DFT results

According to r2SCAN meta-GGA, intermetallic Zr<sub>4</sub>Cu<sub>3</sub>Ga (Pmm2) has a net magnetization of 0.05 μ_B/atom.
According to r²SCAN with HSE06 band edges, a V<sub>Li</sub> center in Li<sub>4</sub>SeO<sub>5</sub> (C2/c) (site 8f at 0.11 0.17 0.44, in the growth that favours it most) (remark: further charges may be stable) has a defect formation energy E^f for a mid-gap Fermi level of 1.45 eV.
According to r2SCAN meta-GGA, intermetallic La<sub>4</sub>Ag<sub>2</sub>Au<sub>3</sub> (C2/m) has an optical absorption per unit volume of a small spherical particle in water between 400 and 700 nm of 28 μm²/μm³ and an optical absorption per unit volume of a small spherical particle in water between 700 and 1350 nm of 4.8 μm²/μm³.
At the r²SCAN+U level, RbNa2TiF6 (Pnnm) shows a spontaneous magnetization of 0.077 T.
At the r²SCAN+rVV10 with HSE06 band edges level, R-3m AgScO<sub>2</sub> (0001) on top of P6<sub>3</sub>/mmc BN (0001) shows a valence band offset E<sub>v</sub>(film) − E<sub>v</sub>(substrate) of 2.39 eV and a conduction band offset E<sub>c</sub>(film) − E<sub>c</sub>(substrate) of 0.40 eV.
Measurements on SnTiO3 (R-3) find a highest zone-centre phonon of 706 cm⁻¹ (powder, 300 K, Raman). According to r²SCAN+rVV10, SnTiO<sub>3</sub> (tin titanium oxide) (P2<sub>1</sub>/m) (remark: without LO-TO splitting) has a highest optical phonon frequency at Γ of 793 cm^-1.
At the r2SCAN meta-GGA level, intermetallic LaPtIn<sub>2</sub> (Cmcm) shows a wavelength of the dip in reflectivity of 440 nm and a reflectivity at the dip wavelength of 41 %.
At the r2SCAN meta-GGA level, LuZn12 (I4/mmm) shows a Lu 5d orbital occupancy per atom of 3.3, a band center ε_5d − E<sub>F</sub> of occupied Lu states of -2.38 eV, a Lu 4f orbital occupancy per atom of 14, a band center ε_4f − E<sub>F</sub> of occupied Lu states of -5.29 eV, a Zn 3d orbital occupancy per atom of 10 and a band center ε_3d − E<sub>F</sub> of occupied Zn states of -7.89 eV.
At the HSE06 hybrid DFT level, interstitial Cu in LaCuS2 (P21/c) shows a (+1/0) charge transition level above the VBM of 2.17 eV and a (+1/0) charge transition level below the CBM of 0.02 eV.
According to r²SCAN+rVV10 with HSE06 band edges, P2<sub>1</sub>/m Y<sub>2</sub>S<sub>3</sub> (10-1) on top of Cmc2<sub>1</sub> Rb<sub>2</sub>S<sub>3</sub> (110) has a valence band offset E<sub>v</sub>(film) − E<sub>v</sub>(substrate) of -0.466 eV and a conduction band offset E<sub>c</sub>(film) − E<sub>c</sub>(substrate) of -0.519 eV.
At the r²SCAN+rVV10 with HSE06 band edges level, O vacancy in beta-V2O5 (P21/m) (site 2e at 0.68 0.25 0.0) (remark: further charges may be stable) shows a 0–0 transition energy for hole capture starting from charge state +1 of 2.12 eV, a Franck–Condon relaxation energy on hole trapping by the +1 charge state of 0.71 eV, an average phonon energy ⟨ħω⟩ for hole trapping at a defect of charge +1 of 80 meV, a lower-bound estimate of the Huang–Rhys parameter S for hole trapping in charge state +1 of 8.8, a classical barrier for nonradiative hole capture in charge state +1 of 0.71 eV and a luminescence band maximum for radiative capture of a hole by the defect with charge +1 of 1.42 eV.
According to r2SCAN meta-GGA, intermetallic TiNbRhAu (P4mm) has a size of the Nb NMR quadrupolar coupling C<sub>Q</sub> of 6.53 MHz, a max. NQR freq. (Nb) of 1.09 MHz, a principal component of the electric field gradient at the rhodium site of 3.61 ×10²¹ V/m² and an asymmetry parameter of the electric field gradient at Rh of 0.00.
According to r2SCAN meta-GGA, BaSrFe<sub>4</sub>O<sub>8</sub> (barium strontium iron oxide) (P-31m) has a critical temperature for antiferromagnetic order of 690 K, a T<sub>MFA</sub> of 1580 K, a Curie-Weiss temperature θ<sub>CW</sub> of -1450 K, a magnon band width of 181 meV and a maximum magnon propagation speed of 50 km/s.
At the r²SCAN with HSE06 band edges level, the AuGa<sub>2</sub>–InAs (100) interface (remark: this method failed a lab check: a barrier's change between two contacts on one III–V crystal; this method failed a lab check: a barrier's change between two nitrides or other such compounds on Si or Ge) shows an electron barrier height of -0.30 eV and a hole barrier height of 0.55 eV.
At the HSE06 hybrid DFT level, MnNbO4 (P2/c) shows a magnitude of the largest Mn magnetic moment within atomic spheres of 3.31 μ_B.
According to DFT (PBEsol), AlK<sub>2</sub>O<sub>2</sub>F (P-3m1) (on the lattice of K2RhO2F) has a lowest zone-center optical phonon frequency (negative if imaginary) of 103.0 cm^-1.
At the r²SCAN+rVV10 with HSE06 band edges level, a Sb<sub>S</sub> center in 2H-MoS<sub>2</sub> (P6<sub>3</sub>/mmc) (in the growth that favours it most) shows a defect formation energy E^f for a mid-gap Fermi level of 0.66 eV.
At the r2SCAN meta-GGA level, Ba<sub>3</sub>SnTe (barium tin telluride) (Pnma) shows a theoretical band-gap energy of 0.00 eV.
At the HSE06 hybrid DFT level, interstitial H in MgCN2 (R-3m) shows a (+1/-1) charge transition level above the VBM of 2.57 eV and a (+1/-1) charge transition level below the CBM of 2.52 eV.
At the DFT (PBEsol) level, WTiSi<sub>2</sub> (tungsten titanium silicide) (Pmn2<sub>1</sub>) (-3.6% biaxial strain in the (010) plane) shows a DOS within ~0.2 eV of E<sub>F</sub> of 0.674 states/eV per atom, a strain energy of 40.52 meV atom⁻¹ and an average in-plane stress (tensile positive) of -12.39 GPa.
At the derived from AMSET without the carriers' screening of phonons (r²SCAN's bands fitted to HSE06's, with spin-orbit coupling), and from the phonons' Boltzmann equation (r²SCAN+rVV10) level, SnS (tin sulfide) (Pnma) shows a figure of merit zT at 600 K and optimal electron doping, with κ<sub>l</sub> scaled from its 300 K value of 0.53.
At the DFT (PBEsol) level, Ca<sub>2</sub>Cs<sub>2</sub>H<sub>2</sub>Cl<sub>3</sub>F (Cmme) shows a polycrystalline shear modulus in the Voigt-Reuss-Hill approximation of 17.49 GPa, a polycrystalline Young's modulus (Hill) of 43.44 GPa, a maximum phonon frequency at Γ (simulation cell) of 1084 cm^-1, a relative energy E<sub>rel</sub> (reference: Fmmm ordering) of -0.668 meV atom⁻¹, a ν<sub>VRH</sub> of 0.241 and a polycrystalline longitudinal sound velocity of 4.029 km/s.
At the r2SCAN meta-GGA level, Sc<sub>2</sub>C<sub>3</sub>N<sub>6</sub> (R-3c) (at 300 K) shows a median group velocity v<sub>g</sub> of the heat carriers of 3.2 km/s.
At the r²SCAN+rVV10 level, a-Te<sub>0.53</sub>Si<sub>0.35</sub>In<sub>0.12</sub> (remark: a learned potential made the glass; this method failed its lab check; its conductivities tend to be low) shows a thermal conductivity (Allen-Feldman, 300 K) of 0.124 W/(m K) and a coefficient of thermal diffusivity at 300 K of 0.108 mm²/s.